compound & symmetry & system & theory & remark & result & expt. \\
\hline
zinc-blende BP & F-43m & -0.75% biaxial strain in the (110) plane & PET-OMAD-S (machine-learned potential) & - & E$_{strained}$ − E$_{unstrained}$ 1.581 meV/atom; ⟨σ$_∥$⟩ (tension positive) -2.976 GPa & - \\
InSbSTe2 & R3m & sheet, 1 layer & PBEsol+D3(BJ) & - & cleavage energy E$_{cl}$ 0.65 J/m² & - \\
rhombohedral C$_3$Ta$_3$W & No. 160 & compare: mixture & DFT (PBE) & - & bandgap (GGA-PBE) 0.00 eV & - \\
rhombohedral CsO$_3$RbSn$_2$ & No. 166 & temperature: 300, carriers: holes, doping: 19 & AMSET in r2SCAN with spin-orbit coupling & - & AMSET hole drift mobility at room temperature 50 cm² V⁻¹ s⁻¹; S (AMSET, p = 10¹⁹ cm⁻³, T = 300 K) 150 uV/K; maximum p-type power factor at room temperature from AMSET 3.5 μW/(cm K²) & - \\
monoclinic S$_2$Ti & No. 14 & - & DFT (PBE) & - & density 3.43 g/cm^3; energy relative to competing phases 146 meV/atom; atomisation energy per atom 4.96 eV/atom & S2Ti (P-3m1): cohesive energy 4.94 eV per atom (heats of formation); S2Ti (hexagonal, P-3m1): density 3.22 g/cm³ \\
quartz-type AsBO$_4$ & No. 152 & - & DFT (r2SCAN) & - & density 4.00 g/cm^3; energy relative to competing phases 30 meV/atom; atomisation energy per atom 5.20 eV/atom & density 4.004 g/cm³ (high-pressure trigonal, quartz type, calculated from X-ray cell) \\
Li2O & Fm-3m & at 8 GPa & DFT (PBEsol) & - & length of lattice vector a 4.463 Å; density 2.232 g/cm^3; average nearest-neighbour interatomic distance 1.933 Å; shortest Li–X distance (X in the first shell) 1.933 Å; maximum distance from Li to its first-shell neighbors 1.933 Å; change in cell volume -7.780 % & Li2O (Fm-3m) at ambient pressure: density 2.013 g/cm³ (given as specific gravity); Li2O (fluorite, Fm-3m) at ambient pressure: a = 4.62 Å (X-ray diffraction) \\
ThSiS & Imm2 & - & DFT (r2SCAN) & - & atomic volume 22.1 Å^3/atom & - \\
hexagonal InLa$_2$ & No. 194 & - & DFT (r2SCAN) & - & maximum magnetic moment on an individual atom 0.39 Bohr magnetons; absolute value of the spin polarization at E$_F$ 60 % & - \\
tetragonal ClHNa$_2$ & No. 123 & - & DFT (PBEsol) & - & hole conductivity effective mass (directional harmonic mean) 1.242 mₑ; Voigt–Reuss–Hill shear modulus 16.16 GPa; E$_{Hill}$ 39.79 GPa; highest phonon frequency at q = 0 for the cell used in the calculation 559.8 cm-1; Voigt-Reuss-Hill Poisson ratio ν$_{VRH}$ 0.231; longitudinal wave speed c$_L$ in a polycrystal 5.107 km/s & - \\
B2 CoAl & Pm-3m & - & LAK & - & atomic volume 11.5 Å^3/atom & - \\
rock salt OSr & No. 225 & -1% biaxial strain in the (111) plane & PBEsol+D3 & - & average electron effective mass 0.48 mₑ & unstrained OSr (Fm-3m): electron mass 0.77 m_e (polaron, Hall mobility) \\
tetragonal Ag$_2$Se$_4$W & No. 121 & - & hybrid DFT (HSE06) & - & calculated bandgap energy 1.61 eV & - \\
3R-WS2 & R3m & sheet, 2 layers & PET-OMat-S+D3(BJ) (machine-learned potential) & - & cleavage energy E$_{cl}$ 0.54 J/m² & - \\
rhombohedral C$_2$TaV & No. 160 & - & PET-OMat-S (machine-learned potential) & - & Voigt–Reuss–Hill shear modulus 53.85 GPa; E$_{Hill}$ 148.2 GPa; elastic modulus C$_{11}$ 280.4 GPa; elastic modulus C$_{12}$ 167.9 GPa; elastic modulus C$_{13}$ 155.5 GPa; elastic modulus C$_{33}$ 272.6 GPa & - \\
tetragonal OsSe$_2$ & No. 136 & - & DFT (PBEsol) & without LO-TO splitting & maximum zone-center phonon frequency (no LO-TO splitting) 312 cm-1 & - \\
K2SiAs2 & Ibam & - & DFT (r2SCAN) & - & atomic volume 29.6 Å^3/atom & - \\
face-centered cubic Al & - & at 20 GPa & DFT (LDA) & - & DOS near E$_F$ (about ±0.2 eV) 0.337 states/eV per atom; ⟨v$_F$⟩ 14.78 10⁵ m/s; Drude plasma energy ħω_p averaged over directions 12.50 eV; bulk resistivity × MFP, directional mean 5.079 10⁻¹⁶ Ω m² & Al (Fm-3m) at ambient pressure: plasma energy 12.5 eV (298 K, intraband Drude strength, optical), product of resistivity and mean free path 7.6 10⁻¹⁶ Ω m² (single crystal, by Fuchs' model, residual resistivity against thickness) \\
monoclinic HfKLuSe$_4$ & No. 10 & - & DFT (r2SCAN) & - & atomic volume 30.4 Å^3/atom & - \\
H2Cl2O5 & Cmc21 & - & r2SCAN+D4 & - & atomic volume 13.7 Å^3/atom & - \\
monoclinic FePSe & No. 14 & - & hybrid DFT (HSE06) & - & calculated bandgap energy 0.95 eV & - \\
orthorhombic Cu$_4$Ga$_3$Nb$_6$ & No. 19 & - & DFT (PBEsol) & - & enthalpy of formation -0.23 eV/atom & - \\
rock salt CaO & - & - & GW (G0W0 from PBE) & - & calculated lowest direct bandgap 6.364 eV & smallest direct gap 7.08 eV (assigned to Γ though others put the least direct gap at X, at an unstated temperature) \\
orthorhombic Cs$_2$O$_2$ & No. 64 & - & DFT (r2SCAN) & - & net magnetic moment μ 0.00 μ_B/atom & - \\
orthorhombic As$_3$RbSn$_3$ & No. 62 & - & r2SCAN+rVV10 & - & density 5.28 g/cm^3; energy relative to competing phases -47 meV/atom; atomisation energy per atom 3.25 eV/atom & - \\
hexagonal NaRhS$_2$ & No. 194 & - & r2SCAN+rVV10 & - & atomic volume 17.7 Å^3/atom & - \\
tetragonal CrInO$_6$Te & No. 102 & - & DFT (r2SCAN) & the magnetic order is undecided & net magnetic moment μ 0.33 μ_B/atom & - \\
Cs4KThP3 & C2/m & - & r2SCAN+rVV10 & - & density 4.03 g/cm^3; energy relative to competing phases 12 meV/atom; atomisation energy per atom 3.02 eV/atom & - \\
TiNb2B4 & Immm & - & DFT (r2SCAN) & - & density 6.45 g/cm^3; energy relative to competing phases 18 meV/atom; atomisation energy per atom 6.99 eV/atom; Fermi-level density of states 0.18 per eV per atom & - \\
cubic Cu$_2$NiPt & No. 216 & - & DFT (PBEsol) & - & density 12.98 g/cm^3; average nearest-neighbour interatomic distance 2.511 Å; length of lattice vector a 5.798 Å; average of the 8 shortest interatomic distances from the Pt site 2.511 Å & - \\
zinc blende AlAs & No. 216 & +1.5% biaxial strain in the (110) plane, other dimensions held & DFT (PBEsol) & - & frequency of the lowest Γ-point optical mode (negative values denote imaginary frequencies) 339.9 cm-1 & - \\
W3Mo & P4/mmm & - & AM05 & - & atomic volume 15.7 Å^3/atom & - \\